First-principles data

HSE06 gives BaCd2Sb2 (P-3m1) a calculated band gap of 0.5 eV.
PBEsol predicts that NbSi<sub>2</sub>C<sub>2</sub>Sn (#156) has a calculated band gap of 0.0 eV.
r2SCAN gives B2 rhodium aluminide (-1.5% [111] uniaxial strain, lateral dimensions fixed) a calculated band gap of 0.0 eV.
r2SCAN predicts that TiTaC<sub>2</sub> (#166) ((0001) in-plane biaxial strain of -0.5%) has a calculated band gap of 0.0 eV.
r2SCAN predicts that Ca2C3 (C2/m) has a calculated band gap of 0.6 eV.
PBEsol predicts that AlB2-type ZrB2 (P6/mmm) (at 2.5 GPa) has a calculated band gap of 0.0 eV.
HSE06 predicts that MnS (P63/mmc) has a calculated band gap of 2.2 eV.
HSE06 predicts that Na2AgSb (Cmcm) has a calculated band gap of 1.1 eV.
HSE06 gives Ba(SCN)2 (Pmn21) a calculated band gap of 4.7 eV.
PBEsol gives LaAg (#221) a calculated band gap of 0.0 eV. When LaAg (Pm-3m) is measured, the band gap is 0 eV (a metal, no gap).
r2SCAN+U predicts that Cs<sub>2</sub>MnF<sub>5</sub> (#123) has a calculated band gap of 2.4 eV.
HSE06@PBE predicts that NaCl-type barium monoselenide has a calculated band gap of 2.7 eV. Experiment gives it a band gap of 3.58 eV.
r2SCAN+rVV10 predicts that Cu<sub>2</sub>IO<sub>6</sub> (#12) has a calculated band gap of 0.0 eV.
r2SCAN+rVV10 gives stannous sulfide (SnS) (#36) a calculated band gap of 0.4 eV. Measurements on SnS (herzenbergite, Pnma) find a band gap of 1.1 eV (indirect).
HSE06 predicts that potassium tetrafluoropalladate(II) (K<sub>2</sub>PdF<sub>4</sub>) (#12) has a calculated band gap of 4.4 eV.
GW (G0W0 from r2SCAN) predicts that palladium(III) chloride (PdCl<sub>3</sub>) (#5) (start: r²SCAN) has a calculated band gap of 0.8 eV.